First-principles data

According to DFT (r2SCAN), Zr2Sc3CaN6 (No. 12) has an atomic volume of 12 Å^3/atom.

According to DFT (PBEsol), TiTa2N3 (No. 190) has an atomic volume of 11 Å^3/atom.

At the DFT (r2SCAN) level, PdNi2Ta (No. 139) shows an atomic volume of 13 Å^3/atom.

According to rVV10, C42F28 (No. 2) has an atomic volume of 12 Å^3/atom.

At the DFT-LDA level, SnMg2S3 (P3m1) shows an atomic volume of 25 Å^3/atom.

As measured, unstrained InAu3 (Pmmn) has a volume of 17.98 Å³/atom (diffraction). At the DFT (PBEsol) level, InAu3 (No. 59) (-3% uniaxial strain along [001]) shows an atomic volume of 18 Å^3/atom.

At the r2SCAN+rVV10 level, a random solid solution of Cd0.625Zn0.375GeAs2 (No. 122) shows an atomic volume of 24 Å^3/atom.

Measurements on Ca3WO6 (P21/c) at ambient pressure find a volume of 12.91 Å³/atom (diffraction). At the DFT (r2SCAN) level, Ca3WO6 (Fm-3m) (at 3 GPa) shows an atomic volume of 13 Å^3/atom.

According to DFT (PBEsol), AgLuYO2 (No. 107) has an atomic volume of 17 Å^3/atom.

At the DFT (PBEsol) level, InZnHf2 (No. 123) shows an atomic volume of 19 Å^3/atom.

According to r2SCANh, CsAgHfTe3 (Cmcm) has an atomic volume of 34 Å^3/atom.

According to r2SCAN+rVV10, Te3Se4 (No. 12) has an atomic volume of 30 Å^3/atom.

According to DFT (PBEsol), TlRb3Cl4 (No. 139) has an atomic volume of 34 Å^3/atom.

At the r2SCAN+rVV10 level, CsSr2PaS5 (Immm) shows an atomic volume of 31 Å^3/atom.

At the DFT (r2SCAN) level, Ni10BaP6 (No. 64) shows an atomic volume of 13 Å^3/atom.

At the r2SCAN+rVV10 level, KPuI6 (R-3) shows an atomic volume of 45 Å^3/atom.

According to hybrid DFT (HSE06), RuNi2Mo (No. 123) has an atomic volume of 12 Å^3/atom.

At the DFT (r2SCAN) level, BaEr2O4 (Pnma) shows an atomic volume of 15 Å^3/atom.

When Ni3Ti (P63/mmc) is measured, the volume is 11.67 Å³/atom (diffraction). At the DFT (r2SCAN) level, eta-Ni3Ti shows an atomic volume of 11 Å^3/atom.

According to DFT (r2SCAN), Ni2Pd2CoMn (No. 10) (+0.75% uniaxial strain along [010]) has an atomic volume of 13 Å^3/atom.

At the r2SCAN+U level, Ni23Li2O24 (No. 166) shows an atomic volume of 9 Å^3/atom.

When Mg2SiO4 (Pnma) is measured, the volume is 10.37 Å³/atom (diffraction). According to SevenNet-l3i5 (machine-learned potential), Mg2SiO4 (No. 164) has an atomic volume of 11 Å^3/atom.

At the DFT (r2SCAN) level, VIrNi (P63/mmc) shows an atomic volume of 13 Å^3/atom.

At the r2SCAN+rVV10 level, SbSe2 (No. 12) shows an atomic volume of 27 Å^3/atom.